Computed values

| Crystal | Space group | Case | Method | Remark | E_f [eV atom⁻¹] | observed |
|---|---|---|---|---|---|---|
| β-brass (CuZn) | - | - | r²SCAN+rVV10 | - | -0.1 | formation enthalpy = -23.9 kJ/mol, or -0.124 eV/atom |
| MgAg2Ga2 | R-3m | - | r²SCAN | - | 0.0 | - |
| Tl8Ti8W7TeO40F8 | C2 | - | r²SCANh | - | -2.5 | - |
| triclinic FrCsBr₂Cl₂ | P-1 | - | r²SCAN | - | -1.6 | - |
| cubic In₃₂SbP₃₁ | P-43m | no spin | r²SCAN+rVV10 | - | -0.3 | - |
| rhombohedral Li₂CdNiF₆ | R3 | - | r²SCAN+U | - | -2.7 | - |
| tetragonal ZrHf₃N₄ | I4/mmm | - | GGA-PBEsol | - | -1.9 | - |
| tetragonal dinickel phosphide | P4₂/mnm | - | MACE-MPA-0 (machine-learned potential) | - | -0.1 | Ni2P (P-62m): formation enthalpy = -44 kcal/mol (298 K) |
| tetragonal La₃AuZn₂ | P4/mmm | - | r²SCAN | - | -0.5 | - |
| tetragonal MgAg₂GeSe₄ | I-42m | - | rSCAN | doubtful: it includes the strain energy of another functional's geometry | -0.5 | - |
| rhombohedral nickel(II) carbonate | R-3c | - | GGA-PBE | - | -1.1 | formation enthalpy = -680 kJ/mol, or -1.41 eV/atom (298 K) |
| HfMoS3Te | P3m1 | - | HSE | doubtful: it includes the strain energy of another functional's geometry | -0.8 | - |
| Pb2Mg2Sn2Te3Se3 | Pm | 1 + 1 superlattice | DFT-LDA | doubtful: it includes the strain energy of another functional's geometry | -0.6 | - |
| triclinic C₁₄H₈Br₆ | P-1 | - | r²SCAN+rVV10 | - | 0.0 | - |
| tetragonal strontium chromite | - | - | r²SCAN+U | - | -2.6 | - |
| triclinic NiSi₂Se₅F | P1 | - | r²SCAN+rVV10 | - | -0.8 | - |
| tetragonal PdAuGa₄ | P4/mmm | - | r²SCAN | - | -0.3 | - |
| TiPtP | Pnma | - | r²SCAN | - | -1.0 | - |
| tetragonal Hf₂FeSi | I-4m2 | - | MACE-MPA-0 (machine-learned potential) | - | -0.6 | - |
| monoclinic Mg₇Si₄O₁₄(OH)₂ | C2 | - | vdW-DF3-opt2 | - | -2.8 | - |
| monoclinic Sr₂In₃PaSe₆ | C2/m | - | r²SCAN+rVV10 | - | -1.4 | - |
| orthorhombic Mg₂Zn₃S₅ | Imm2 | - | SCAN | doubtful: it includes the strain energy of another functional's geometry | -1.2 | - |
| tetragonal La₃SnSi | I4/mcm | - | r²SCAN+rVV10 | - | -0.8 | - |
| trigonal SrCd₂Sb₂ | P-3m1 | - | r²SCAN+rVV10 | - | -0.6 | - |
| Fr2BePo2 | Ibam | - | r²SCAN+rVV10 | - | -0.7 | - |
| rhombohedral AgIn₂F₇ | R-3m | - | r²SCAN | - | -2.4 | - |
| SrCuBSe3 | P21 | - | HSE | - | -0.9 | - |
| monoclinic Ba₃Mg₇Sn₄ | C2/m | - | r²SCAN | - | -0.5 | - |
| orthorhombic BaSc₄GeN₃ | Cmcm | - | r²SCAN | - | -1.6 | - |
| orthorhombic Mg₂La₃In | Cmmm | - | MACE-MPA-0 (machine-learned potential) | - | -0.3 | - |
| triclinic C₆H₁₂Cl₂HgN₄S₃ | P-1 | - | rVV10 | doubtful: the cell isn't fully relaxed | -0.2 | - |
| orthorhombic V₅Sb | Cmmm | - | r²SCAN | - | -0.1 | - |